Simulation summary

## B31 NiSi
r2SCAN results
plasma energy: 5.4 eV
root mean square Fermi speed: 0.74 ×10⁶ m/s
coupling weighted logarithmic mean phonon energy: 24 meV
coupling weighted root mean square phonon energy: 29 meV
lambda times mean square phonon energy: 200 meV²
phonon energy below which half of lambda lies: 24 meV
measured: plasma energy 3.8 eV (Drude fit to optical constants)

## AsSn2Ti6 (P-62m)
r2SCAN results
plasma energy: 2.1 eV
root mean square Fermi speed: 0.27 ×10⁶ m/s
states of both spins at Fermi level: 0.41 per eV per atom
electron phonon coupling lambda: 0.20
transport electron phonon coupling: 0.20
phonon energy below which half of the transport coupling lies: 24 meV

## InPd2 (Pnma)
r2SCAN results
plasma energy (a): 3.7 eV
plasma energy (b): 5.3 eV
plasma energy (c): 6.4 eV

## β-As2Ni
r2SCAN results
plasma energy (a): 3.9 eV
plasma energy (b): 3.8 eV
plasma energy (c): 4.7 eV

## InIr2Zr (I4/mmm)
r2SCAN results
plasma energy: 5.2 eV
root mean square Fermi speed: 0.87 ×10⁶ m/s
coupling weighted logarithmic mean phonon energy: 13 meV
coupling weighted root mean square phonon energy: 16 meV
lambda times mean square phonon energy: 47 meV²
phonon energy below which half of lambda lies: 13 meV

## Hf4AlAs (I422)
PBEsol+SOC results
plasma energy (a): 2.5 eV
plasma energy (c): 3.3 eV

## Ir4SiP (P4/mmm)
r2SCAN results
plasma energy: 8.5 eV
root mean square Fermi speed: 0.81 ×10⁶ m/s
states of both spins at Fermi level: 0.61 per eV per atom
electron phonon coupling lambda: 0.39
transport electron phonon coupling: 0.43
phonon energy below which half of the transport coupling lies: 16 meV

## TaW (Fd-3m)
r2SCAN results
plasma energy: 7.9 eV
root mean square Fermi speed: 0.74 ×10⁶ m/s
states of both spins at Fermi level: 0.72 per eV per atom
electron phonon coupling lambda: 0.40
transport electron phonon coupling: 0.39
phonon energy below which half of the transport coupling lies: 18 meV

## Ca3Pd7Zn2 (R-3m)
r2SCAN results
plasma energy (a): 3.5 eV
plasma energy (c): 3.4 eV

## L12 NbRu3 (Pm-3m)
r2SCAN results
plasma energy: 8.1 eV
root mean square Fermi speed: 0.61 ×10⁶ m/s
states of both spins at Fermi level: 0.99 per eV per atom
electron phonon coupling lambda: 0.81
transport electron phonon coupling: 0.78
phonon energy below which half of the transport coupling lies: 17 meV

## AuBa (Pnma)
r2SCAN results
plasma energy (a): 2.7 eV
plasma energy (b): 3.2 eV
plasma energy (c): 2.7 eV

## NdRhSi3 (I4mm)
r2SCAN results
plasma energy (a): 4.6 eV
plasma energy (c): 3.9 eV

## SrPt3P (P4/nmm)
r2SCAN results
plasma energy (a): 3.5 eV
plasma energy (c): 4.1 eV

## SrRu2P2 (I4/mmm)
r2SCAN results
plasma energy: 3.8 eV
root mean square Fermi speed: 0.57 ×10⁶ m/s
states of both spins at Fermi level: 0.31 per eV per atom
electron phonon coupling lambda: 0.29
transport electron phonon coupling: 0.32
phonon energy below which half of the transport coupling lies: 14 meV

## AuInLa (P-62m)
PBEsol+SOC results
plasma energy: 2.6 eV
root mean square Fermi speed: 0.37 ×10⁶ m/s
states of both spins at Fermi level: 0.45 per eV per atom
electron phonon coupling lambda: 0.26
transport electron phonon coupling: 0.28
phonon energy below which half of the transport coupling lies: 9.5 meV

## o-MAX AlC2Mo2Ti
r2SCAN results
plasma energy: 3.3 eV
root mean square Fermi speed: 0.32 ×10⁶ m/s
states of both spins at Fermi level: 0.50 per eV per atom
electron phonon coupling lambda: 0.57
transport electron phonon coupling: 0.60
phonon energy below which half of the transport coupling lies: 24 meV

## C6Ca (R-3m)
r2SCAN results
plasma energy: 6.1 eV
root mean square Fermi speed: 0.86 ×10⁶ m/s
states of both spins at Fermi level: 0.20 per eV per atom
electron phonon coupling lambda: 0.85
transport electron phonon coupling: 0.89
phonon energy below which half of the transport coupling lies: 26 meV
measured: electron–phonon coupling constant 0.71 (by McMillan's formula, McMillan formula)

## MnP-type TeZr
PBEsol+SOC results
plasma energy (a): 2.0 eV
plasma energy (b): 2.4 eV
plasma energy (c): 2.0 eV

## AlGa4Rh (I4/mcm)
r2SCAN results
plasma energy (a): 3.6 eV
plasma energy (c): 5.0 eV

## Pd2Si2Th (I4/mmm)
PBEsol+SOC results
plasma energy: 4.8 eV
root mean square Fermi speed: 0.58 ×10⁶ m/s
states of both spins at Fermi level: 0.45 per eV per atom
electron phonon coupling lambda: 0.37
transport electron phonon coupling: 0.37
phonon energy below which half of the transport coupling lies: 12 meV

## C2MnY (Cmcm)
PBEsol results
plasma energy (carriers by spin, majority): 2.4 eV
states at Fermi level (carriers by spin, majority): 0.17 per eV per atom
electron phonon coupling lambda (carriers by spin, majority): 0.33
transport electron phonon coupling (carriers by spin, majority): 0.33
plasma energy (carriers by spin, minority): 2.3 eV
states at Fermi level (carriers by spin, minority): 0.39 per eV per atom

## GaNiY (Pnma)
r2SCAN results
plasma energy: 3.5 eV
root mean square Fermi speed: 0.38 ×10⁶ m/s
states of both spins at Fermi level: 0.59 per eV per atom
electron phonon coupling lambda: 0.51
transport electron phonon coupling: 0.51
phonon energy below which half of the transport coupling lies: 13 meV

## Ge2LaNi (Cmcm)
r2SCAN results
plasma energy (a): 4.6 eV
plasma energy (b): 3.3 eV
plasma energy (c): 4.7 eV